At the r2SCAN+U level, inverse spinel NFO (Imma, orthorhombic) (remark: without scattering by spins) shows a lattice thermal conductivity along a at 300 K by the Boltzmann equation in r2SCAN+U of 29.95 W/(m K), a lattice thermal conductivity along b at 300 K by the Boltzmann equation in r2SCAN+U of 29.54 W/(m K), a lattice thermal conductivity along c at 300 K by the Boltzmann equation in r2SCAN+U of 27.79 W/(m K), a lattice thermal conductivity in its best direction at 300 K by the Boltzmann equation in r2SCAN+U of 29.95 W/(m K) and a mean lattice thermal conductivity with one isotope of each element at 300 K by the Boltzmann equation in r2SCAN+U of 29.38 W/(m K). In the lab, NiFe2O4 (Fd-3m) shows a thermal conductivity of 12.3 W/(m K) (polycrystal, 93.3% dense, 300 K, laser flash diffusivity). In the lab, NiFe2O4 (inverse spinel, Fd-3m) shows a thermal conductivity of 3.8 W/(m K) (298 K, approximate value).
According to DFT (r2SCAN), orthorhombic Mg6GaGe2 (013) (Immm, orthorhombic) (terminated by 3 Mg over GaGe2) has a work function of 3.6 eV.
At the r2SCAN+rVV10 level, monoclinic Te2O5(001) covered by hexagonal ScB2(0001) shows a shortest distance across of 1.95 Å and an interface dipole of -1.58 eV.
At the PET-MAD-S 1.6 (machine-learned potential) level, Ir5GaAl4 (P4/mmm) shows a shear modulus (Hill average) of 108.5 GPa, a Young's modulus (Hill average) of 276.3 GPa, an elastic constant C11 of 322.8 GPa, an elastic constant C12 of 144.8 GPa, an elastic constant C13 of 144.6 GPa and an elastic constant C33 of 318.5 GPa.
According to DFT (r2SCAN), tetragonal Mg2PdIn2 (I4_1/amd, tetragonal) has an interband ε2 (0.5 eV) of 76, an interband ε2 (0.75 eV) of 49, an interband ε2 (1 eV) of 36, an interband ε2 (1.25 eV) of 26, an interband ε2 (1.5 eV) of 19 and an interband ε2 (2 eV) of 14.
At the DFT (r2SCAN) level, orthorhombic MnBr2Cl (Pnna, orthorhombic) shows a mean spins with what they induce (Mn) of 3.99 μB.
At the BEEF-vdW, with its ensemble's spread level, B2 HfRu (Pm-3m) shows a formation energy of -0.8 eV/atom. As measured, HfRu (Pm-3m) has a formation enthalpy of -184 kJ/mol, or -0.951 eV per atom (by calorimetry).
According to PET-OMAD-S (machine-learned potential), tetragonal MgScNO (P4/mmm, tetragonal) (at 5 GPa) has a lowest optical phonon at the zone centre (negative if imaginary) of 256.5 cm⁻¹, a mean lattice thermal conductivity at 300 K of 29.09 W/(m K), a lattice thermal conductivity across the c axis at 300 K of 30.26 W/(m K), a lattice thermal conductivity along the c axis at 300 K of 26.74 W/(m K) and a mean lattice thermal conductivity at 300 K with a single isotope of each element of 30.23 W/(m K).
At the r2SCAN+rVV10 level, trigonal NaTlThCl6 (P-31c, trigonal) shows a formation energy of -2.2 eV/atom.
At the hybrid DFT (HSE06) level, Al in place of Si at the interface of NiSi2(110) on Si(110) (1.59×10¹⁴ per cm²) (remark: the reference site may not be converged; an idealized interface; the same calculation in r2SCAN failed its lab check) shows a segregation energy (from the interior of Si) of -2.11 eV, a segregation energy (from the interior of NiSi2) of 0.03 eV and a partition energy (inside NiSi2 less inside Si) of -2.15 eV.
According to DFT (r2SCAN), hexagonal silicon diphosphate (P6_3/m, hexagonal) has a bulk over shear modulus of 1.28, a longitudinal sound speed of 8.19 km/s, a transverse sound speed of 5.07 km/s, a mean sound speed of 5.59 km/s, a Debye temperature of 735 K and a minimum lattice thermal conductivity of 2.0 W/(m K).
At the r2SCAN + spin-orbit coupling level, n-type carriers in orthorhombic MgSi2B12 (Pnma, orthorhombic) shows a highest power factor over relaxation time (300 K) of 7.2 ×10¹⁰ W/(m K² s), a highest power factor over relaxation time (600 K) of 21 ×10¹⁰ W/(m K² s) and a highest power factor over relaxation time (900 K) of 38 ×10¹⁰ W/(m K² s).
At the r2SCAN+U level, cubic LaCu7O12 (Im-3, cubic) shows a bulk modulus of 198 GPa.
According to DFT (r2SCAN), the (111) surface of Ni3RhZn4 (Pmmm) (no spin) has a surface energy of 1.9 J/m2.
At the r2SCAN+rVV10 level, hexagonal Co(0001) covered by cubic Ti3AlC(100) shows a work of separation of 3.98 J/m², a shortest distance across of 2.03 Å and a contact potential of -0.683 eV.
According to B3LYP, palladosilicide (dipalladium silicide) has a magnetic moment of 0.0 μB/atom.
According to sX-LDA, monoclinic GeSbF5 (C2/c, monoclinic) has a calculated band gap of 3.3 eV.
At the DFT (r2SCAN) level, Ru-99 Mossbauer data on tetragonal Ti4Mn3Ru (P4/mmm, tetragonal) shows an isomer shift against Ru metal (Ru) of 0.07 mm/s and a quadrupole coupling (Ru) of 0.01 mm/s.
At the DFT (r2SCAN) level, tetragonal Nd2Ni2In (P4/mbm, tetragonal) shows an electrons per atom (filled shells, Nd 5d) of 2.3, a band centre from the Fermi level (filled shells, Nd 5d) of -2.13 eV, an electrons per atom (filled shells, Ni 3d) of 8.9, a band centre from the Fermi level (filled shells, Ni 3d) of -1.68 eV, an electrons per atom (filled shells, In 5s) of 1.2 and a band centre from the Fermi level (filled shells, In 5s) of -5.76 eV.
According to r2SCAN+D3(BJ), triclinic C4H10Se (P1, triclinic) (+1% biaxial strain in the (010) plane) has a lattice constant a of 5.032 Å, a density of 1.615 g/cm³, a mean distance to the nearest neighbour of 1.142 Å, a shortest distance from C to its first shell of neighbours of 1.090 Å and a longest distance from C to its first shell of neighbours of 1.095 Å.
According to r2SCAN+U, cubic Tl4CaPu3O12 (Im-3m, cubic) has a mean Bader charge (Tl) of 0.78 e, a mean Bader charge (Ca) of 1.65 e, a mean Bader charge (Pu) of 2.69 e and a mean Bader charge (O) of -1.07 e.
At the r2SCAN+rVV10 level, rhombohedral Y2SnP (R-3m, rhombohedral) shows a field gradient Vzz (Y) of -0.42 ×10²¹ V/m², a field gradient's asymmetry (Y) of 0.00, a field gradient Vzz (Sn) of -29.9 ×10²¹ V/m², a field gradient's asymmetry (Sn) of 0.00 and a field gradient Vzz (P) of -0.02 ×10²¹ V/m².
At the r2SCAN+U level, tetragonal MgGaCrO4 (P4_122, tetragonal) shows a calculated least direct gap of 3.53 eV.
At the DFT (r2SCAN) level, Pb3CdRu4O14 (R-3m) shows a shear modulus of 88 GPa and a Young's modulus of 221 GPa.
According to DFT (r2SCAN), triclinic Fe3Al2Si3 (10-1) (P-1, triclinic) (no spin) has a surface energy of 2.0 J/m2.
According to r2SCAN+rVV10, SrSn5Se6 (C2/m) has an elastic constant (C11) of 90.2 GPa, an elastic constant (C12) of 23.9 GPa, an elastic constant (C13) of 41.9 GPa, an elastic constant (C22) of 88.1 GPa, an elastic constant (C23) of 40.3 GPa and an elastic constant (C33) of 76.1 GPa.
According to DFT (r2SCAN), Sn-119 Mossbauer data on tetragonal Ni15ZnSn4 (P4/mmm, tetragonal) has a mean isomer shift against CaSnO3 or SnO2 of 1.40 mm/s.
According to DFT (r2SCAN), CsP4N7 (Pnma) has a static dielectric constant of 8.
At the DFT (r2SCAN) level, Fe3Rh (Fm-3m) shows a wavelength (dip in reflectance) of 410 nm and a reflectance (dip in reflectance) of 50 %.
At the rev-vdW-DF2 level, WC-type ruthenium monoboride (+1.2% biaxial strain in the (11-20) plane) shows a density of states within about 0.2 eV of the Fermi level of 0.283 states/eV per atom, a mean Fermi velocity of 6.460 10⁵ m/s, an energy relative to the unstrained cell of 6.116 meV/atom and a mean in-plane stress, positive in tension of 7.904 GPa.
According to r2SCAN+U, triclinic Ac4Ni3FeO12 (P-1, triclinic) has a sizes of spin moments (with spin-orbit coupling, Fe) of 3.64 μB and a net spin moment (with spin-orbit coupling) of 7.99 μB per formula unit.
At the hybrid DFT (HSE06) level, orthorhombic Ba5In4Sb6 (Pmmn, orthorhombic) shows a calculated band gap of 0.7 eV.